zinc-blende InSb (at 8 GPa) was studied in PBE, where its average volume per atom equals 31.1 Å³/atom. In experiments on InSb (F-43m) at ambient pressure, the volume is 33.98 Å³/atom (diffraction).

Within PBE0, CuMn2Sb2O6(OH)4 (space group P21/c) is found to have an average volume per atom of 9.6 Å³/atom.

Bi2SiO5 (space group Cmc21, no. 36) was studied in PBE, where its average volume per atom equals 14.6 Å³/atom.

HoB2C2 (space group P4/mbm, no. 127) was studied in r²SCAN, where its average volume per atom equals 10.0 Å³/atom. Experiment gives it a volume of 10.09 Å³/atom (diffraction).

Within r2SCAN+rVV10, Sn4Sb3 (space group C2/m, no. 12) is found to have an average volume per atom of 28.7 Å³/atom.

Within vdW-DF2, Cu3Au-type ZrIr3 is found to have an average volume per atom of 16.9 Å³/atom. Measurements on ZrIr3 (Pm-3m) find a volume of 15.33 Å³/atom (diffraction).

ordered K0.25Na0.75MgBO3 (space group R3, no. 146) was studied in r²SCAN, where its average volume per atom equals 11.9 Å³/atom.

Sc2Al3Si (space group Pmma, no. 51) was studied in r²SCAN, where its average volume per atom equals 18.1 Å³/atom.

zinc-blende CdTe (space group F-43m, no. 216) (+0.5% biaxial strain in the (001) plane) was studied in SCAN, where its average volume per atom equals 34.6 Å³/atom. In the lab, unstrained CdTe (F-43m) shows a volume of 34.01 Å³/atom (diffraction).

Within r2SCAN+rVV10, ZrOF2·3H2O (space group Cmcm, no. 63) is found to have an average volume per atom of 9.2 Å³/atom.

RbPtTl3Pb (space group Pmm2, no. 25) was studied in HSE06, where its average volume per atom equals 35.8 Å³/atom.

Within PBE+D3(BJ), B1 NaCl (at 4 GPa) is found to have an average volume per atom of 19.6 Å³/atom. Experiment gives NaCl (Fm-3m) at ambient pressure a volume of 22.42 Å³/atom (295 K, diffraction).

Within WC, Li2AgIn (space group F-43m) is found to have an average volume per atom of 17.2 Å³/atom. In experiments on it, the volume is 17.74 Å³/atom (diffraction).

Within PBE, Rh2Ga (space group P-62m, no. 189) is found to have an average volume per atom of 14.7 Å³/atom.

Within PBEsol, Cu (space group Fm-3m) is found to have an average volume per atom of 11.3 Å³/atom. As measured, it has a volume of 11.50 Å³/atom (diffraction).

Cs3TaS4 (space group Pnma) was studied in r2SCAN+rVV10, where its average volume per atom equals 35.3 Å³/atom. Measurements on it find a volume of 35.46 Å³/atom (153 K, diffraction).

TiWCuAl (space group F-43m, no. 216) was studied in PBEsol, where its average volume per atom equals 14.4 Å³/atom.

Within r²SCAN, K2PtC2 (space group P63/mmc, no. 194) is found to have an average volume per atom of 23.4 Å³/atom.

Within r²SCAN, CsCdAs (space group P63/mmc, no. 194) is found to have an average volume per atom of 35.2 Å³/atom.

K3Al2F9 (space group P4/mmm, no. 123) was studied in r²SCAN, where its average volume per atom equals 14.2 Å³/atom.

CaNbO3 (space group Imma, no. 74) was studied in r²SCAN, where its average volume per atom equals 12.3 Å³/atom.

rock-salt MgS (space group Fm-3m, no. 225) (+2% uniaxial strain along [001]) was studied in PBEsol, where its average volume per atom equals 17.6 Å³/atom. Experiment gives unstrained MgS (Fm-3m) a volume of 17.61 Å³/atom (diffraction).

wurtzite GaN (space group P63mc) (-2.25% biaxial strain in the (0001) plane) was studied in AM05, where its average volume per atom equals 11.0 Å³/atom. Measurements on unstrained GaN (P63mc) find a volume of 11.52 Å³/atom (diffraction).

Within r²SCAN, Cs2YInCl6 (space group Fm-3m, no. 225) is found to have an average volume per atom of 36.1 Å³/atom.